Simulation summary

Within DFT-r2SCAN, intermetallic UBeAl in C2/m, No. 12 (nonmagnetic calculation) is found to have a volume of 16.1 Å³ per atom. Within PET-OMAD-S (machine-learned potential), B1 LaSe is found to have a longitudinal speed of sound in a polycrystal of 4.085 km/s, a transverse speed of sound in a polycrystal of 1.688 km/s and an elastic Debye temperature of 188.9 K. In experiments on it, the Debye temperature is 231 K (calorimetric, low-temperature specific heat). A 2D sheet of O1-NiO$_{2}$ (1 monolayer) was studied in r2SCAN+rVV10, where its cleavage energy equals 0.36 J/m². Within DFT-PBE, Cs2SnI6 in Fm-3m is found to have a calculated band gap of 0.26 eV. As1 Rh1 S1 in P2$_{1}$3, No. 198 was studied in an optimally tuned hybrid (PBE-based), where its tuned share of exact exchange at short range equals 9.2 % and its spread of the Wannier function that it's tuned on equals 1.62 Å². Within DD-r2SCANH with spin-orbit coupling, I1 Lu1 S1 in Pmmn, No. 59 is found to have an excess of the least direct gap over the band gap by DD-r2SCANH of 0.00 eV. intermetallic Cs$_{2}$PbSn in C2/c, No. 15 was studied in r2SCAN+rVV10, where its density equals 5.22 g/cm³, its energy above competing phases equals 17 meV/atom and its cohesive energy equals 2.44 eV/atom. Li2ZnSnSe4 in Pc was studied in r2SCAN+rVV10, where its magnetic moment equals 0.00 μB per atom. Within DFT-HSE06, Ba(N3)F in P4/nmm is found to have a calculated least direct gap of 5.85 eV. Within DFT-PBEsol, intermetallic LuZr$_{2}$Co in Cmcm, No. 63 is found to have a density of 8.60 g/cm³ and a states at Fermi level of 1.07 per eV per atom. Within revTPSS, scandium gold oxide (ScAuO$_{2}$) in P6$_{3}$/mmc, No. 194 is found to have a hole mass (harmonic mean over directions) of 0.645 m_e. Within DFT-HSE06, Ca3PdBr4 in P-3m1 is found to have a calculated least direct gap of 1.14 eV. Within DFT-PBEsol, CrC2 in P6222 is found to have a lowest optical phonon at the zone centre (negative if imaginary) of -474.5 cm⁻¹. Within PBEsol+DMFT at 600 K, paramagnetic, sodium rhodium oxide (NaRh$_{2}$O$_{4}$) in Fd$\bar{3}$m, No. 227 (double counting: following, kelvin: 600) is found to have a paramagnet's gap by DMFT of 0.0 eV, a mass enhancement by DMFT of 1.3, an electronic heat capacity coefficient γ by DMFT, per formula unit of 32.5 mJ/(mol K²), a paramagnet's largest lasting local moment along one axis by DMFT of 0.3 μB and a largest instantaneous local moment along one axis by DMFT of 1.22 μB. Within DFT-r2SCAN, OsIrB2 in P-6m2 is found to have a density of 15.96 g/cm³, an energy above competing phases of 43 meV/atom, a cohesive energy of 7.13 eV/atom and a states at Fermi level of 0.34 per eV per atom. cesium thallium bismuth iodide (Cs$_{2}$TlBiI$_{6}$) in R$\bar{3}$, No. 148 was studied in r2SCAN+rVV10, where its volume equals 48.2 Å³ per atom. barium platinum scandium oxide (BaPtSc$_{2}$O$_{5}$) in P4/mbm, No. 127 was studied in DFT-r2SCAN, where its magnetic moment equals 0.00 μB per atom. lutetium iridium boride (Lu$_{3}$Ir$_{8}$B$_{6}$) in Fmmm, No. 69 was studied in DFT-r2SCAN, where its density equals 15.63 g/cm³, its energy above competing phases equals -34 meV/atom, its cohesive energy equals 7.08 eV/atom and its states at Fermi level equals 0.18 per eV per atom. Within DFT-r2SCAN, cerium manganese nitride (Ce$_{2}$MnN$_{3}$) in Immm, No. 71 is found to have a density of 7.60 g/cm³, an energy above competing phases of -108 meV/atom, a cohesive energy of 5.74 eV/atom and a states at Fermi level of 0.70 per eV per atom. Within r2SCAN+rVV10, UO$_{2}$(OH)$_{2}$·H$_{2}$O in Ama2, No. 40 is found to have a calculated band gap of 2.93 eV. lead bismuth mercury fluoride (PbBiHg$_{2}$F$_{7}$) in Cmcm, No. 63 was studied in DFT-HSE06, where its volume equals 20.4 Å³ per atom. intermetallic LaIrIn in P$\bar{6}$2m, No. 189 was studied in DFT-PBE, where its formation energy equals -0.66 eV per atom. Within DFT-r2SCAN, As1 Be2 Ca1 P1 in P2/m, No. 10 is found to have a volume of 16.8 Å³ per atom. sodium indium oxide (NaInO$_{2}$) in R$\bar{3}$m, No. 166 was studied in r2SCAN+rVV10, where its magnetic moment equals 0.00 μB per atom.